Simulation summary

## tetragonal Rh$_2$VGe (space group I4/mmm)
GGA-PBE results
largest local moment: 0.95 μ_B
μ$_{0M}$: 0.23 T
Fermi-level spin polarization magnitude: 76 %
E(lowest non-FM order) − E(FM): 11 meV per magnetic atom

## rhombohedral CsSbF$_6$ (space group R-3m)
r²SCAN results
ρ: 4.04 g/cm^3

## KTaF6 (space group P42/mcm)
r²SCAN+rVV10 results
lowest optical phonon frequency at Γ: -37 cm⁻¹
wavenumber of the highest vibrational mode at the Brillouin zone center with TO–LO splitting: 699 cm⁻¹

## rhombohedral perovskite LaAlO$_3$, at 2 GPa
PET-MAD-S 1.6 (machine-learned potential) results
Tr(κ$_L$)/3 at room temperature: 11.68 W/(m·K)
basal-plane (⊥ c) lattice thermal conductivity at room temperature: 11.20 W/(m·K)
c-axis κ$_{lat}$ at room temperature: 12.63 W/(m·K)
mean κ$_{lat}$ of the monoisotopic crystal at room temperature: 11.69 W/(m·K)
experimental value: LaAlO3 (R-3c) at ambient pressure: thermal conductivity 9 W/(m K) (295 K), thermal conductivity 11.5 W/(m K) (295 K, dc heated bar), thermal conductivity 0.32 W/(cm K) (single crystal, substrate at superconducting YBCO bolometer operating temperature)

## Ge3Si5 (space group Cm), neutral Ge vacancy (next to 1 Ge and 3 Si), 32-atom cell, Ge-rich
GGA-PBEsol results
remark: doubtful: it includes the strain energy of another functional's geometry
E$_{form}$: 2.56 eV

## hexagonal TiRuSn$_4$ (space group P6$_2$22)
r²SCAN results
net magnetization: 0.00 μ_B/atom

## MgAsP (space group Pna21)
r²SCAN results
V/N: 24.9 Å³ per atom

## hexagonal RbYI$_3$ (space group P6$_3$/mmc)
r²SCAN+rVV10 results
lowest principal plasma energy: 0.98 eV
α$_{sol}$ (flat surface): 81 %